Computed values

| Formula | Space group | Case | measured | Functional | Remark | Result |
|---|---|---|---|---|---|---|
| RbPuS₄ | #125 | - | - | r2SCAN | - | electron effective mass m* 4.20 mₑ |
| amorphous Ti63Hf37 oxide | - | - | - | r2SCAN+rVV10 | a learned potential made the glass | material density 6.11 g cm⁻³ |
| SnHg₃Se₄ | #139 | - | - | LDA | - | density of states within about 0.2 eV of the Fermi energy 0.256 states/eV per atom |
| Cs₂SnF₄ | #62 | - | - | DD-RSH-CAM | - | theoretical DD-RSH-CAM band gap 4.73 eV |
| Ba₂AsBr | #166 | - | - | r2SCAN+rVV10 | - | m_e* (DOS) 1.1 mₑ; N_c at 300 K 2.9e+19 cm^-3; energy separation between the two lowest conduction bands 2.02 eV; effective mass of holes 3.1 mₑ; m_h* (DOS) 9.6 mₑ; N_V (300 K) 7.4e+20 cm^-3 |
| amorphous (Ta₂O₅)₀.₅₁₄(Al₂O₃)₀.₂₃₄(La₂O₃)₀.₁₂₁(SiO₂)₀.₁₃₁ | - | - | - | r2SCAN+rVV10 | a learned potential made the glass | material density 6.42 g cm⁻³ |
| RbNi₄(PO₄)₃ | #58 | - | - | r2SCAN+U | - | main component V_zz of the EFG tensor at Rb 7.29 ×10²¹ V/m²; η of the EFG at Rb 0.52; absolute value of eQV_zz/h at the rubidium nucleus 23.5 MHz; highest-frequency Rb NQR line 12.3 MHz |
| RuTeSe | #198 | elements: Se and Te | - | r2SCAN | - | lowest Se–Te antisite pair formation energy 0.18 eV |
| La₂NbIr₄Ge₃ | #115 | - | - | r2SCAN | - | ω_p 2.19 eV; root-mean-square Fermi velocity 2.04 ×10⁵ m/s; ρ_0 × λ 28.0 ×10⁻¹⁶ Ω m²; minimum plasma frequency 1.18 eV; largest intraband plasma frequency 2.55 eV; ρ × λ (best axis) 22.2 ×10⁻¹⁶ Ω m² |
| K4OBrCl | Cmcm | - | - | r2SCAN+rVV10 | - | energy above the hull (EAH) 20 meV/atom; cohesive energy per atom 3.06 eV atom⁻¹; D_calc 2.32 g cm⁻³ |
| AmCl3·6H2O | P2/c | - | - | r2SCAN+rVV10 | - | magnitude of the Am spin magnetic moment with spin-orbit coupling 5.35 Bohr magnetons; total m_s (with SOC) 5.84 μB per formula unit |
| YSc₂Cu | #63 | - | - | r2SCAN | - | Y-4d N(E_F) per eV per Y atom 0.62; Sc-3d N(E_F) per eV per Sc atom 0.75; Cu-3d N(E_F) per eV per Cu atom 0.053 |
| R-3m AgInO2(01-12) on P42/mnm TiO2(100) | - | - | - | r2SCAN+rVV10 with HSE06 band edges | - | barrier height for holes going from AgInO₂ to TiO₂ 1.10 eV; barrier height for electrons going from TiO₂ to AgInO₂ -0.66 eV |
| Mg₂RhPd₂Zn₅ | #127 | - | - | r2SCAN | - | real permittivity ε′ at 633 nm -0.30; imaginary dielectric function ε_2(633 nm) 20 |
| ordered CdSn₀.₅Ge₀.₅As₂ | #121 | - | - | MVS | - | theoretical VBM–CBM gap 0.3 eV |
| InPO₄·2H₂O | #14 | - | - | r2SCAN | - | Pugh's ratio B/G 1.93; longitudinal wave velocity 5.40 km/s; transverse elastic wave velocity v_t 2.99 km/s; Debye sound velocity v_D 3.33 km/s; T_D 456 K; lower limit of lattice thermal conductivity 1.3 W/m-K |
| HgMnBr3 | C2/m | - | - | r2SCAN+U+rVV10 | - | hole effective mass at 7° from [101̄] 1.5 mₑ; hole effective mass at 13° from [101] 6.8 mₑ; hole mass along the b-axis 12 mₑ |
| BaSrAgSb | #216 | at a temperature of 300 K | - | r2SCAN+rVV10 | - | κ_L 0.99 W/m-K; lattice thermal conductivity without isotope scattering 0.99 W/m-K; κ_L at 100 nm grain size 0.83 W/m-K; phonon thermal diffusivity D_ph 0.80 mm²/s; volumetric heat capacity at constant volume 1.24 MJ/(m³ K); C_v-weighted anharmonic phonon linewidth as % of frequency 3.8 |
| C8H24Cl2CuN4O8 | P-1 | - | volume = 9.29 Å³/atom (297 K, diffraction) | r2SCAN+D3(BJ) | - | atomic volume 8 Å³ per atom |
| Sn2CdO2I2 | C2/m | - | - | DSH | - | theoretical direct gap E_g,dir 2.883 eV |
| tetragonal BaWO₄ | - | Oᵢ center | - | r2SCAN with HSE06 band edges | - | no. of unpaired e⁻ (charge +3) 1; no. of unpaired e⁻ (charge +2) 0.00; no. of unpaired e⁻ (charge +1) 1; no. of unpaired e⁻ (charge 0) 0.00; no. of unpaired e⁻ (charge -1) 1; no. of unpaired e⁻ (charge -2) 0.00 |
| Nd3SbO7 | Cmcm | - | - | r2SCAN | - | Nd RMS displacement per axis at 298 K 0.079 Å; Sb RMS displacement per axis at 298 K 0.053 Å; O RMS displacement per axis at 298 K 0.086 Å |
| Ti₃Se₄STe | #8 | - | - | HSE06+D3(BJ) | - | theoretical VBM–CBM gap 0.0 eV |
| TiAs | #187 | under biaxial strain of -3% in the (0001) plane, other dimensions fixed | - | LDA+SOC | - | net magnetic moment μ 0.2 Bohr magnetons per atom |
| Mn₂CdGa | #123 | - | - | LDA | - | theoretical VBM–CBM gap 0.0 eV |
| BaSnMoO₆ | #2 | treated as non-magnetic | - | r2SCAN | - | atomic volume 15 Å³ per atom |
| WO₂Cl₂ | #26 | - | - | r2SCAN+rVV10 | - | spontaneous polarization 22.8 μC cm⁻²; upper bound on the polarization switching barrier 5.0 meV/atom; upper bound on the polar well depth 5.0 meV/atom; upper limit of the intrinsic coercive field 2.3 MV/cm; E_nonpolar − E_polar 5.0 meV/atom |
| LiCu3HfSe4 | P-43m | - | - | r2SCAN shifted to the HSE06 gap | - | photon energy at which the direct absorption coefficient reaches 10 μm⁻¹ 3.69 eV; linear absorption coefficient (direct transitions, 589 nm) 0.00 per μm; ideal solar conversion efficiency of a 0.5 micron thick PV cell without phonon-assisted absorption 5.3 % |
| K₂Ti₂O₅ | #12 | - | - | SevenNet-0 (machine-learned potential) | - | atomic volume 16 Å³ per atom |
| Ag₃SiS₄ | #121 | - | - | r2SCAN | - | ΔE_f -0.4 eV atom⁻¹ |
| amorphous Al34Ta34Hf32 oxide | - | - | - | r2SCAN | a learned potential made the glass | ε_s 14.564 |
| ordered Hg₀.₅Cd₀.₅Te | #156 | V_Te center, Wyckoff position 1b at (1/3, 2/3, 0.87), growth conditions that minimize the defect formation energy | - | r2SCAN+rVV10 with HSE06 band edges | further charges may be stable | formation energy (E_F = E_g/2) 1.27 eV |